Simulation summary

When CsPb2Nb3O10 [Pmc21] is calculated with G0W0 with the Wannier-Mott model (from r2SCAN) (remark: estimated for the indirect exciton, with the direct one at 3.54 eV, and with the binding by the Wannier-Mott model), the computed optical gap by G0W0 and the Bethe-Salpeter equation is 3.04 eV.
In the lab, RbGeCl3 (P21/m) shows an optical gap of 3.9 eV (powder, UV-visible absorption edge). We ran G0W0 with the Bethe-Salpeter equation (from r2SCAN) on RbGeCl3 [P21/m] and found that its computed optical gap by G0W0 and the Bethe-Salpeter equation is 4.99 eV, its energy of the lowest direct exciton by G0W0 and the Bethe-Salpeter equation is 5.00 eV and its computed binding energy of the exciton that the optical gap counts is 1.13 eV.